Computed values

Compound & Symmetry & Case & experiment & Theory & Remark & Result \\
\hline
monoclinic lead plutonium iodide (Pb₂PuI₆) & C2/m & - & - & HSE & - & theoretical electronic band gap 0.8 eV \\
tetragonal yttrium lutetium copper oxide (YLuCu₄O₈) & I4̄ & - & - & GGA-PBEsol & - & volume per atom 11 Å^3/atom \\
LaPt2Cu & R-3m & - & - & r²SCAN & - & L* 79; a* 0.00; b* coordinate in CIELAB colour space 2; C* value in CIELAB color space 2 \\
Sc5Mg4Zr & P4/mmm & - & - & r²SCAN & - & N(EF) 0.96 per eV per atom \\
orthorhombic zinc selenite & Pnma & electron carriers & - & r2SCAN + spin-orbit coupling & - & thermoelectric power at 300 K and a carrier density of 1e+18 cm⁻³ -583 μV K⁻¹; thermoelectric power at 300 K and a carrier density of 1e+19 cm⁻³ -387 μV K⁻¹; thermoelectric power at 300 K and a carrier density of 1e+20 cm⁻³ -205 μV K⁻¹; thermoelectric power at 300 K and a carrier density of 1e+21 cm⁻³ -71 μV K⁻¹ \\
tetragonal SrNiBi₂ intermetallic & P4/nmm & - & - & r2SCAN+rVV10 & - & Ni 3d orbital occupancy per atom 9.0; occupied Ni 3d band center relative to the Fermi level -1.66 eV; Bi 6s orbital occupancy per atom 1.8; occupied Bi 6s band center relative to the Fermi level -10.97 eV; Bi 6p orbital occupancy per atom 3.8; occupied Bi 6p band center relative to the Fermi level -2.57 eV \\
monoclinic sodium lead technetium oxide (Na₃Pb₂TcO₆) & C2/m & - & - & r²SCAN & - & theoretical electronic band gap Eg with SOC included 0.00 eV \\
tetragonal yttrium palladium platinum silicide (YPdPtSi₂) & P4/nmm & (112) surface plane, outermost layer PtSi, subsurface Y₂Pd₂Si₂ & - & r²SCAN & - & displacement of surface silicon atoms away from the middle of the slab -0.18 Å; displacement of surface platinum atoms away from the middle of the slab -0.29 Å \\
tetragonal Ti₄NbNi intermetallic & P4/mmm & - & - & r²SCAN & - & average atomic basin volume of niobium from Bader analysis 23.2 Å^3; average atomic basin volume of nickel from Bader analysis 17.6 Å^3 \\
tetragonal Ti₃Ru₂Au intermetallic & P4/mmm & - & - & r²SCAN & - & B0 195 GPa \\
orthorhombic barium neodymium cobalt oxide (Ba₂Nd₂Co₄O₁₁) & Pmmm & (011) surface plane, outermost layer half a layer of O, subsurface O & - & r²SCAN & 4f levels left out & azimuthally averaged tensile surface stress 0.8 N/m \\
monoclinic C₇H₁₉IN₂ & P2₁ & - & - & r2SCAN + spin-orbit coupling & - & SOC-induced valence-band spin splitting 32 meV; valence-band spin-splitting strength αv 0.19 eV Å; conduction-band spin splitting 0.00 meV \\
aragonite calcium carbonate & - & - & volume 11.35 Å³/atom (diffraction) & PET-OMat-S (machine-learned potential) & - & volume per atom 12 Å^3/atom \\
tetradymite-type Bi₂Te₂Se & R3̄m & shear strain of +1.8% between the [112̄0] and [11̄00] directions & Bi2Te2Se (R-3m): band gap 0.3 eV (n-type) & DD-r2SCANH & - & theoretical electronic band gap 0.7 eV \\
rhombohedral barium titanium oxide & - & - & volume 12.84 Å³/atom (diffraction) & r²SCAN & - & volume per atom 13 Å^3/atom \\
cubic Cu₇Sn intermetallic & Fm3̄m & - & - & r²SCAN & - & intraband plasma frequency 6.44 eV; r.m.s. Fermi speed 9.01 ×10⁵ m/s; bulk resistivity × electron mean free path 11.4 ×10⁻¹⁶ Ω m² \\